DFT results

We ran DD-RSH-CAM with spin-orbit coupling on strontium magnesium gallium nitride (SrMg₂Ga₂N₄) in #83 and found that its calculated Eg^dir − Eg (DD-RSH-CAM) is 0.00 eV.
When C₁₁H₁₄N₂OS in #2 is calculated with r2SCAN+rVV10, the absolute value of the nuclear quadrupole coupling constant of sulfur is 34.6 MHz and the position of the highest-frequency peak in the sulfur NQR spectrum is 18.6 MHz.
When HfTa2Ga4 in I4/mmm is calculated with DFT (r2SCAN), the number of electrons in occupied 5d states per Hf atom is 3.0, the occupied Hf 5d band center relative to the Fermi level is -2.26 eV, the number of electrons in occupied 5d states per Ta atom is 4.2, the occupied Ta 5d band center relative to the Fermi level is -2.55 eV, the number of electrons in occupied 4s states per Ga atom is 1.0 and the occupied Ga 4s band center relative to the Fermi level is -7.53 eV.
When RbBaPSe₄ in #11 is calculated with r2SCAN+rVV10 shifted to the HSE06 gap, the refractive index n for 589 nm light polarised at 47° to the c axis is 2.28, the real part of the refractive index at 589 nm with the electric field 29° off the a axis is 2.34 and the index of refraction along b at a wavelength of 589 nm is 2.39.
We ran hybrid DFT (HSE06) on MnFeTe2 in P-4m2 and found that its calculated band-gap energy is 1.60 eV.
We ran DFT-PBEsol on lanthanum replacing uranium in uranium nitride chloride in #129 (1 in every 8 substituted) (remark: doubtful) and found that its N(E) within ~0.4 eV of EF is 1.448 states/eV per atom and its spin polarization near the Fermi level is 94.28 %.
When BaCoSn₃ intermetallic in #107 is calculated with DFT (r2SCAN), the mean Bader effective charge QB of Ba is 1.19 e, the mean Bader effective charge QB of Co is -0.47 e and the mean Bader effective charge QB of Sn is -0.24 e.
We ran AM05 on CdIn₂SiO₆ in #148 and found that its hole effective mass mh* harmonically averaged over directions is 1.696 m0.
When amorphous Zr88Y12 oxynitride with 23% N is calculated with r2SCAN+rVV10 (remark: a learned potential made the glass), the high-frequency dielectric constant is 5.38 and the static dielectric constant κ is 24.8.
When a HfO₂ (100) [P4₂/nmc]/CdSe (110) [F-43m] junction is calculated with r2SCAN+rVV10, the work of separation is 0.74 J m⁻², the shortest nearest-neighbor distance across the interface is 2.23 Å and the potential step due to the interface dipole is -1.72 eV.
We ran r2SCAN+rVV10 on a random alloy of Te0.933O0.067 in P3121 (remark: The cell didn't keep the structure that is given, since its atoms moved up to 0.9 Å from their sites, so its values are those of a distorted form) and found that its ΔE_mix is -50.6 meV per atom, its symmetric Margules parameter W is -0.813 eV per shared site, its crystallographic density Dx is 6.02 g cm⁻³ and its excess volume over the linear Vegard interpolation between end members is 2.4 %.
We ran DFT (r2SCAN) on Pd₃Sn intermetallic in #59 and found that its avg. Im ε_inter for λ from 800 to 2500 nm is 23.
Measurements on V2O5 (Pmmn) find a volume of 12.80 Å³/atom (292 K, diffraction). We ran PET-OMat-S+D3(BJ) (machine-learned potential) on vanadium pentoxide in #2 and found that its cell volume per atom is 13.2 A^3/atom.
When Ca3Tl5 in Cmcm is calculated with DFT (r2SCAN), the mean Ca Bader volume is 15.7 Å³ and the mean Tl Bader volume is 36.3 Å³.
When ZrTiSbP in #164 is calculated with DFT (r2SCAN), the bare conduction-electron plasma energy Ep is 2.36 eV, the smallest principal value of unscreened ħω_p is 2.11 eV, the energy of the lowest plasmon mode is 18.20 eV, the solar absorptivity of the opaque material is 47 %, the visible transmittance T_vis at a film thickness of 10 nm is 27 % and the spectral width of the hyperbolic regime is 0.00 eV.
When Mg5Ni6Ge in Immm is calculated with DFT (r2SCAN), the real part ε1 of the complex permittivity for 633 nm light is -4.9 and the ε″(633 nm) is 12.
We ran r2SCAN+U on Cr₆Sb₈O₂₅ in #2 and found that its cell volume per atom is 12.3 A^3/atom.
When La2PdScO6 in C2/m is calculated with DFT (r2SCAN), the bulk modulus K is 153 GPa.
We ran r2SCAN+rVV10 shifted to the HSE06 gap on Rb2PdSb2 in Cmcm and found that its n(0) is 3.08, its high-frequency relative permittivity is 9.50, its n at 589 nm is 3.82, its static electronic birefringence is 0.343, its birefringence value (Δn) at λ = 589 nm is 1.282 and its photon energy at which the direct absorption coefficient reaches 1 μm⁻¹ is 1.56 eV.
We ran r2SCAN+rVV10 on Pa-3 PdAs2(110) on I41/amd CaCrO4(101) (remark: this method failed a lab check: work of separation) and found that its work of separation is 0.42 J m⁻².
When PtCu₂Zn intermetallic in #123 is calculated with DFT (r2SCAN), the modulus of rigidity is 72.7 GPa, the tensile modulus is 192 GPa, the ν is 0.32, the crystallographic density Dx is 12.5 g cm⁻³, the incompressibility K is 181 GPa and the universal anisotropy index A^U is 0.67.
We ran r2SCAN-L on Cu₂ZrTeS₂ in #12 (remark: doubtful: it includes the strain energy of another functional's geometry) and found that its enthalpy of mixing ΔH_mix from the C2/m end members Cu₂ZrTe₃ and Cu₂ZrS₃ is 25.08 meV per atom.
We ran hybrid DFT (HSE06) on interstitial N in amorphous La2O3 (remark: this method missed its lab check; a learned potential made the glass) and found that its 1σ site-to-site variation in the vertical trap level above EV, charge state change 0 to +1 is 0.23 eV, its 1σ site-to-site variation in the vertical trap level above EV, charge state change 0 to -1 is 0.24 eV, its 1σ site-to-site variation in the vertical trap level above EV, charge state change -1 to 0 is 0.26 eV, its 1σ site-to-site variation in the vertical trap level above EV, charge state change -2 to -1 is 0.11 eV, its 1σ site-to-site variation in the vertical trap level above EV, charge state change -2 to -3 is 0.32 eV and its 1σ site-to-site variation in the vertical trap level above EV, charge state change -3 to -2 is 0.12 eV.
We ran r2SCAN with spin–orbit coupling on holes in the valence band of bismuth pyrotitanate in #227 and found that its S (300 K, doping 1e+18 cm⁻³) is 826 μV/K, its S (300 K, doping 1e+19 cm⁻³) is 628 μV/K, its S (300 K, doping 1e+20 cm⁻³) is 429 μV/K and its S (300 K, doping 1e+21 cm⁻³) is 230 μV/K.
We ran hybrid DFT (HSE06) on Zr vacancy in Hf7ZrO16 in P-1 (remark: further charges may be stable) and found that its (+/0) donor level above the valence band is 0.63 eV, its (+/0) donor level below the conduction band is 4.96 eV, its (0/4-) transition level above the valence band is 1.95 eV and its (0/4-) transition level below the conduction band is 3.63 eV.
We ran DFT (r2SCAN) on C15 NbCo₂ in #227 and found that its mean Nb Bader volume is 14.3 Å³ and its mean Co Bader volume is 12.3 Å³.
We ran DFT (r2SCAN) on barium gadolinium oxide (BaGd₂O₄) in #227 (T/K = 600) and found that its force from third-order IFCs as % of that from second-order IFCs at classical thermal displacements is 23, its % of heat-carrying phonon scattering from 4ph processes is 7 and its Wigner coherence term as a percentage of total κL is 11.
We ran DFT-PBEsol on NaAg₂VS₃Se in #8 and found that its cell volume per atom is 29.8 A^3/atom.
We ran r2SCAN+U+rVV10 on FeC₄O₄·2H₂O in #148 and found that its bulk modulus K is 38 GPa.
When gold replacing zirconium in glassy O₆₆.₆₇Zr₃₃.₃₃ (mean value for the sites sampled) is calculated with DFT (r2SCAN) (remark: the same calculation in HSE06 failed its lab check; a learned potential made the glass), the (0/-) acceptor level above the valence band is 0.57 eV, the (-/2-) double acceptor level above the valence band is 2.25 eV, the (2-/3-) triple acceptor level above the valence band is 1.78 eV and the (-/3-) transition level above the valence band is 2.02 eV.
When the (1 0 0) surface plane of YBi(AsO₄)₂ in #119 (terminated by 2 O, with YBiAs₂O₄ beneath) is calculated with DFT (r2SCAN), the surface formation energy is 0.55 J m⁻².
We ran DFT (r2SCAN) on cobalt nickel silicide (Co₂NiSi) in #225 and found that its magnetisation μ0M is 0.90 T and its spin polarisation at the Fermi level is -65 %.